Computed values

## CsSrBi (space group P4/nmm)
DFT (PBEsol) results
minimum optical phonon frequency ω_min at the Γ point (imaginary modes negative): 32.56 1/cm

## rhombohedral CsOsF6 (space group R-3m)
DFT (PBEsol) results
minimum optical phonon frequency ω_min at the Γ point (imaginary modes negative): -27.28 1/cm

## rhombohedral In4GaN5 (space group R3m)
DFT (r2SCAN) results
minimum optical phonon frequency ω_min at the Γ point (imaginary modes negative): 53.80 1/cm
Tr(κL)/3 at 300 K: 51.76 W m-1 K-1
κ_lat ⊥ c at 300 K: 57.66 W m-1 K-1
orientation-averaged phonon thermal conductivity at 300 K for isotopically pure material: 52.54 W m-1 K-1
measured: In0.80Ga0.20N (alloy, P63mc): thermal conductivity 5.1 W/(m K) (film, 302 nm, 295 K, time-domain thermoreflectance), thermal conductivity 5.3 W/(m K) (film, 723 nm, 295 K, time-domain thermoreflectance)

## tetragonal Sc4CSb2 (space group I4/mmm)
hybrid DFT (HSE06) results
minimum optical phonon frequency ω_min at the Γ point (imaginary modes negative): 92.28 1/cm

## hexagonal LiCuGa2O4 (space group P-6m2)
DFT (PBEsol) results
minimum optical phonon frequency ω_min at the Γ point (imaginary modes negative): -207.8 1/cm

## V2MoFe (space group Fm-3m)
DFT (PBEsol) results
minimum optical phonon frequency ω_min at the Γ point (imaginary modes negative): 228.8 1/cm

## Ga2Sc2AlN5 (space group R3m)
DFT (PBEsol) results
minimum optical phonon frequency ω_min at the Γ point (imaginary modes negative): 100.8 1/cm

## trigonal HfSSe (space group P3m1), under biaxial strain of +1% in the (0001) plane
r2SCAN+D3(BJ) results
minimum optical phonon frequency ω_min at the Γ point (imaginary modes negative): 14.42 1/cm

## monoclinic Al2In2PAsSb2 (space group Cm), -0.5% [100] uniaxial strain
hybrid DFT (HSE06) results
minimum optical phonon frequency ω_min at the Γ point (imaginary modes negative): 40.90 1/cm

## rhombohedral SrAg2PbCl6 (space group R-3), at 1.5 gigapascals
DFT (r2SCAN) results
minimum optical phonon frequency ω_min at the Γ point (imaginary modes negative): 35.56 1/cm
average high-frequency dielectric constant: 3.517
zero-frequency electronic refractive index (directional average): 1.875
optical anisotropy Δn (ne − no): 0.052

## monoclinic CsNO2 (space group Cm)
DFT (PBEsol) results
minimum optical phonon frequency ω_min at the Γ point (imaginary modes negative): 48.14 1/cm
average high-frequency dielectric constant: 2.251
zero-frequency electronic refractive index (directional average): 1.500

## Mg4ZnCd3Al4 (space group P-43m)
DFT (PBEsol) results
minimum optical phonon frequency ω_min at the Γ point (imaginary modes negative): 74.36 1/cm

## monoclinic TiGeO4 (space group P2/c)
DFT (r2SCAN) results
minimum optical phonon frequency ω_min at the Γ point (imaginary modes negative): 166.2 1/cm
Tr(κL)/3 at 300 K: 10.35 W m-1 K-1
orientation-averaged phonon thermal conductivity at 300 K for isotopically pure material: 10.46 W m-1 K-1

## trigonal BaSbAs (space group P3m1)
DFT (PBEsol) results
minimum optical phonon frequency ω_min at the Γ point (imaginary modes negative): 77.52 1/cm

## rhombohedral RbCd4P2As (space group R-3m), under biaxial strain of +1.5% in the (0001) plane
MACE-MPA-0 (machine-learned potential) results
minimum optical phonon frequency ω_min at the Γ point (imaginary modes negative): 36.53 1/cm

## orthorhombic AlB3P2Sb2 (space group Cmm2)
PET-OMat-S (machine-learned potential) results
minimum optical phonon frequency ω_min at the Γ point (imaginary modes negative): 103.1 1/cm

## tetragonal CoPb2 (space group I4/mcm), in the CoSn2 lattice
SevenNet-0 (machine-learned potential) results
minimum optical phonon frequency ω_min at the Γ point (imaginary modes negative): 69.32 1/cm

## trigonal BeCd2Te3 (space group P3m1), under biaxial strain of +1.2% in the (0001) plane
DFT (r2SCAN) results
minimum optical phonon frequency ω_min at the Γ point (imaginary modes negative): 21.21 1/cm
average high-frequency dielectric constant: 7.314
zero-frequency electronic refractive index (directional average): 2.704

## L12 Ni3Sn
AM05 results
minimum optical phonon frequency ω_min at the Γ point (imaginary modes negative): 150.3 1/cm

## tetragonal Pb7SnS8 (space group P4/mmm)
DFT (PBEsol) results
minimum optical phonon frequency ω_min at the Γ point (imaginary modes negative): -78.63 1/cm